First-principles data

Ti2Pd2Ag (P4/mbm)
functional: MACE-MPA-0 (machine-learned potential)
volume: 16.6 Å³ per atom

CrFe3 (No. 59)
functional: MACE-MPA-0 (machine-learned potential)
lowest optical phonon at the zone centre (negative if imaginary): 85.39 cm⁻¹

CrN4Zn3 (No. 31), T = 600 K
functional: r²SCAN
lattice thermal conductivity within one 100 nm grain (a): 5.8 W/(m K)
lattice thermal conductivity within one 100 nm grain (b): 5.3 W/(m K)
lattice thermal conductivity within one 100 nm grain (c): 6.6 W/(m K)

2H-molybdenum disulphide, iridium substituting for molybdenum
functional: r2SCAN+rVV10 with HSE06 band edges
zero phonon line (hole capture at charge -1): 0.83 eV
relaxation energy (hole capture at charge -1): 0.18 eV
mean phonon energy (hole capture at charge -1): 20 meV
classical barrier to nonradiative capture (hole capture at charge -1): 0.57 eV
emission peak if radiative (hole capture at charge -1): 0.65 eV
emission width at 300 K (hole capture at charge -1): 0.24 eV

InPdSb (No. 39)
functional: r²SCAN
net magnetic moment: 0.00 μB per atom

Ba2O6PdZr (No. 225), neutral oxygen monovacancy, 40-atom simulation cell, with respect to the elemental phases
functional: HSE
remark: doubtful: it includes the strain energy of another functional's geometry
formation energy: 1.98 eV

Ba3CrO9Pu2 (No. 156)
functional: r2SCAN+U
electrons per atom (filled shells, Ba 5p): 5.9
band centre from the valence band top (filled shells, Ba 5p): -11.73 eV
electrons per atom (filled shells, Cr 3d): 4.1
band centre from the valence band top (filled shells, Cr 3d): -1.90 eV
electrons per atom (filled shells, Pu 6d): 1.7
band centre from the valence band top (filled shells, Pu 6d): -3.58 eV

Ga2Se2Te (No. 109), (001) biaxial strain, ε = +1.5%
functional: HSE
theoretical band gap: 2.64 eV

HfMnO6Ti (No. 102)
functional: r2SCAN+U
electron density of states mass: 1.5 m_e
effective density of conduction states at 300 K: 4.4e+19 per cm³
distance to the next conduction band of its spin: 0.25 eV
hole mass: 2.0 m_e
hole density of states mass: 2.0 m_e
effective density of valence states at 300 K: 7.2e+19 per cm³

cubic vacancy-ordered double perovskite rubidium hexaiodostannate
functional: r2SCAN+rVV10
electrons per atom (filled shells, Rb 4p): 6.0
band centre from the valence band top (filled shells, Rb 4p): -10.35 eV
electrons per atom (filled shells, Sn 5s): 1.3
band centre from the valence band top (filled shells, Sn 5s): -7.57 eV
electrons per atom (filled shells, Sn 5p): 2.1
electrons per atom (filled shells, I 5p): 5.4

cubic Cs2PtCl6(111) covered by cubic Au(111), coincidence cell 2
functional: r2SCAN+rVV10 with HSE06 band edges
remark: this method failed a lab check: a barrier's change between two metals on one substrate
electron barrier: 0.568 eV
hole barrier: 2.59 eV

La2Ta3O8S2 (Pnnm), at 300 K
functional: r²SCAN
lattice thermal conductivity (a): 4.5 W/(m K)
lattice thermal conductivity (b): 3.1 W/(m K)
lattice thermal conductivity (c): 5.7 W/(m K)

HfMgPd2 (No. 225)
functional: HSE
remark: without LO-TO splitting
highest zone-center phonon frequency: 261 cm⁻¹

Sn3Ge5Se8 (Cm), Cm order with 25% unlike pairs
functional: TASK
theoretical band gap: 1.31 eV

NbSSe7W3 (No. 8)
functional: rev-vdW-DF2
theoretical band gap: 0.00 eV

PSeY2 (No. 166)
functional: r²SCAN
electrons per atom (filled shells, Y 4d): 2.0
electrons per atom (filled shells, P 3p): 4.0
band centre from the Fermi level (filled shells, P 3p): -3.41 eV
electrons per atom (filled shells, Se 4p): 4.7
band centre from the Fermi level (filled shells, Se 4p): -4.71 eV

LaN2Ti (No. 123)
functional: GGA-PBEsol
formation energy: -1.41 eV per atom

C15H15AsMoO3Si (No. 2)
functional: r2SCAN+rVV10 shifted to the HSE06 gap
theoretical onset above band gap: 0.00 eV
onset of direct absorption at 10 per μm: 3.15 eV
direct absorption at 589 nm: 0.00 per μm
efficiency of an ideal solar cell 0.5 μm thick by direct absorption: 7.2 %

silver orthophosphate (Ag3PO4) (No. 215)
functional: GGA-PBEsol
volume: 14.0 Å³ per atom
measured: Ag3PO4 (P-43n): volume 13.68 Å³/atom (diffraction)

RuV4W (No. 123)
functional: SCAN
density of states within about 0.2 eV of the Fermi level: 0.559 states/eV per atom

As2SeSr4 (No. 227)
functional: r2SCAN+rVV10
bulk modulus: 33 GPa

InSiTi2 (No. 123)
functional: GGA-PBEsol
volume: 16.2 Å³ per atom

Al7Ca3Mg2 (No. 12), gallium substituting for aluminum (6-fold site), sublattice concentration 1/21
functional: HSEsol
density of states within about 0.4 eV of the Fermi level: 0.357 states/eV per atom

CaF9Fr3Mn2 (No. 164)
functional: r2SCAN+U
electron density of states mass: 0.40 m_e
effective density of conduction states at 300 K: 6.5e+18 per cm³
distance to the next conduction band of its spin: 0.85 eV
hole density of states mass: 41 m_e
effective density of valence states at 300 K: 6.5e+21 per cm³
distance to the next valence band of its spin: 0.00 eV